Simulation summary

HSE06 predicts that a (210)-oriented orthorhombic La₂TiO₅ surface (terminated by O over 2 O, from the bulk band edges) has a surface electron affinity of 1.56 eV.
TASK gives tetragonal Cu1 F4 Sr1 (I4/mcm, tetragonal) a magnetic moment of 0.17 μB per atom.
PET-OMat-S (machine-learned potential) gives trigonal Fe1 Hf1 S2 (P3̄1m, trigonal) (remark: not the ground state) a highest zone-centre vibration of the computed cell of 390.6 cm⁻¹.
HSE06 predicts that tetragonal AlGaAs₂(100) [zincblende (110)] covered by tetragonal CuAlSe₂(110) (remark: not checked against measurements) has a valence offset (film less substrate) of -0.48 eV and a conduction offset (film less substrate) of 0.06 eV.
r²SCAN predicts that orthorhombic Ir1 Mg1 Ni1 (Imma, orthorhombic) has a width of hyperbolic range of 0.00 eV and a mean interband ε2 from 800 to 2500 nm of 57.
r²SCAN+rVV10 gives a film of hexagonal Cd(101̄0) on cubic KTaO₃(110) a shortest distance across of 2.22 Å and an interface dipole of 0.154 eV.
r²SCAN+rVV10 gives chalcopyrite CdGeAs₂ (T = 300 K) a cubic forces at classical thermal displacements percent of harmonic of 18, a four phonon percent of heat carrying phonons scattering of 15 and a tunnelling percent of conductivity of 2.
r²SCAN predicts that Ca2SnO4 (Pbam) has a bulk modulus of 132 GPa. In experiments on Ca2SnO4 (Pbam), the bulk modulus is 125 GPa (orthorhombic Pb2PtO4-type, 300 K, high-pressure synchrotron powder XRD).
GAM predicts that trigonal Cd5 S4 Te2 Zn1 (P3m1, trigonal) has a shear modulus (Hill average) of 13.60 GPa, a Young's modulus (Hill average) of 36.63 GPa, an elastic constant C11 of 55.94 GPa, an elastic constant C12 of 33.44 GPa, an elastic constant C13 of 26.95 GPa and an elastic constant C33 of 74.07 GPa.
r²SCAN+D3(BJ)-ATM predicts that Cd substituting for Mg in Mg2Y3Al (P-3m1) (1 in 12) has a density of states within about 0.4 eV of the Fermi level of 0.776 states/eV per atom.
PET-OMat-S (machine-learned potential) gives tetragonal Ge2 Ru3 Ta1 (P4/mmm, tetragonal) (ε_[001] = +0.8%, uniaxial) a lowest optical phonon at the zone centre (negative if imaginary) of 54.28 cm⁻¹.
r²SCAN predicts that hexagonal Hf1 Pt1 Rh1 (P6₃/mmc, hexagonal) has a reflectance (450 nm) of 55 %, a reflectance (550 nm) of 53 %, a reflectance (633 nm) of 52 % and a reflectance (650 nm) of 51 %.
HSE12s predicts that a (110)-oriented orthorhombic Be1 S2 Zn1 surface (Pmn2₁, orthorhombic) (film thickness 9.7 Å) has a computed smallest direct gap of 3.170 eV.
HSE06 with spin–orbit coupling predicts that electron carriers in defect-spinel Al₂S₃ has a Seebeck coefficient at 600 K (doping 1e+18 per cm³) of -520 μV/K, a Seebeck coefficient at 600 K (doping 1e+19 per cm³) of -328 μV/K, a Seebeck coefficient at 600 K (doping 1e+20 per cm³) of -164 μV/K and a Seebeck coefficient at 600 K (doping 1e+21 per cm³) of -48 μV/K.
r²SCAN gives tetragonal Nd1 Ni2 Si2 (I4/mmm, tetragonal) a colour CIELAB (L*) of 66, a colour CIELAB (a*) of 8, a colour CIELAB (b*) of -3 and a colour CIELAB (C*) of 9.
r²SCAN gives tetragonal Ce1 Gd1 O2 Te1 (I4mm, tetragonal) an electrons per atom (filled shells, Ce 5d) of 1.4, a band centre from the valence band top (filled shells, Ce 5d) of -4.88 eV, an electrons per atom (filled shells, Ce 4f) of 1.2, a band centre from the valence band top (filled shells, Ce 4f) of -0.53 eV, an electrons per atom (filled shells, Gd 5d) of 1.4 and a band centre from the valence band top (filled shells, Gd 5d) of -4.87 eV.
r²SCAN gives tetragonal Ga1 Hf3 Pd12 (P4/mmm, tetragonal) an electrons per atom (filled shells, Hf 5d) of 2.7, a band centre from the Fermi level (filled shells, Hf 5d) of -3.38 eV, an electrons per atom (filled shells, Pd 4d) of 9.3, a band centre from the Fermi level (filled shells, Pd 4d) of -3.21 eV, an electrons per atom (filled shells, Ga 4s) of 1.3 and a band centre from the Fermi level (filled shells, Ga 4s) of -6.25 eV.
r²SCAN gives tetragonal Au1 La1 Sb2 (P4/nmm, tetragonal) a phonon-limited resistivity at 300 K of 36.0 μΩ cm.
SG4 predicts that cubic Fe1 Mn1 Nb1 Zr1 (F4̄3m, cubic) has a bulk modulus of 202 GPa.
AM05 gives orthorhombic Ir1 Nb1 Ni1 Pt1 (Pmmm, orthorhombic) a transverse speed of sound in a polycrystal of 2.967 km/s and an elastic Debye temperature of 408.1 K.
r²SCAN predicts that tetragonal Co1 Pt6 Rh1 (P4/mmm, tetragonal) has a magnetic moment of 0.69 μB per atom.
r²SCAN with spin–orbit coupling gives monoclinic Bi1 Hg1 S4 Sb1 (C2/m, monoclinic) a valence spin splitting of 0.00 meV, a valence spin splitting coefficient α of 0.00 eV Å, a conduction spin splitting of 0.00 meV and a conduction spin splitting coefficient α of 0.00 eV Å.
r²SCAN gives hexagonal Al1 Cu1 Dy1 (P6̄2m, hexagonal) a superconducting temperature at other mu star without 4f moments (0.10) of 0.99 K and a superconducting temperature at other mu star without 4f moments (0.16) of 0.21 K.
r²SCAN gives cubic Ag1 Cu1 Ga1 Ir1 (F4̄3m, cubic) (lattice fixed to that of IrPdCuGa) a density of states within about 0.2 eV of the Fermi level of 0.336 states/eV per atom, a mean Fermi velocity of 8.014 10⁵ m/s, a Drude plasma energy (mean over directions) of 7.059 eV and a resistivity times mean free path, ρλ (mean over directions) of 8.931 10⁻¹⁶ Ω m².
HSE06 with spin–orbit coupling predicts that holes in monoclinic InVO4 (C2/m) has a highest power factor over relaxation time (300 K) of 8.0 ×10¹⁰ W/(m K² s), a highest power factor over relaxation time (600 K) of 14 ×10¹⁰ W/(m K² s) and a highest power factor over relaxation time (900 K) of 18 ×10¹⁰ W/(m K² s).
r²SCAN gives orthorhombic ZnSiN2 (Pna21) (+4.5% shear strain between [001] and [100]) an electron effective mass of 0.34 electron masses.
Boltzmann equation in PET-MAD, on a structure that the potential relaxed and DFT didn't gives monoclinic Al6 Ba3 O16 Si2 (C2, monoclinic) (temperature: 300) a mean lattice thermal conductivity at 300 K by the Boltzmann equation in a learned potential of 1.58 W/(m K), a lattice thermal conductivity in its best direction at 300 K by the Boltzmann equation in a learned potential of 2.18 W/(m K), a lattice thermal conductivity in its worst direction at 300 K by the Boltzmann equation in a learned potential of 1.21 W/(m K), a ratio of the best direction's lattice thermal conductivity to the worst's at 300 K by the Boltzmann equation in a learned potential of 1.80, a mean lattice thermal conductivity with one isotope of each element at 300 K by the Boltzmann equation in a learned potential of 1.58 W/(m K) and a mean width of the phonons, as a share of their frequency, at 300 K by the Boltzmann equation in a learned potential of 4.39 %.
r²SCAN gives D022 TaAl3 (I4/mmm) a formation energy of -0.37 eV per atom. Experimentally, it has a formation enthalpy of -95.3 kJ/mol, or -0.247 eV/atom (298 K, Knudsen effusion mass spectrometry).
r²SCAN gives tetragonal Ca1 Ir1 Si2 Tc1 (I4̄m2, tetragonal) a nearest neighbours (Ir–Si) of 2.39 Å, a nearest neighbours (Tc–Si) of 2.39 Å and a nearest neighbours (Ca–Tc) of 3.21 Å.
r²SCAN predicts that tetragonal Na1 Np1 O4 Rb1 (I4mm, tetragonal) has a magnetic moment of 0.00 μB per atom.
HSE06 with spin–orbit coupling predicts that holes in Ba2Ag2SbP (P-6m2) has a Seebeck coefficient at 900 K (doping 1e+18 per cm³) of 82 μV/K, a Seebeck coefficient at 900 K (doping 1e+19 per cm³) of 196 μV/K and a Seebeck coefficient at 900 K (doping 1e+20 per cm³) of 136 μV/K.
r²SCAN+D3(BJ) predicts that NbWS4 (R3m) has a lattice constant a of 3.248 Å, a lattice constant c of 36.35 Å, a density of 6.073 g/cm³ and a mean distance to the nearest neighbour of 2.436 Å.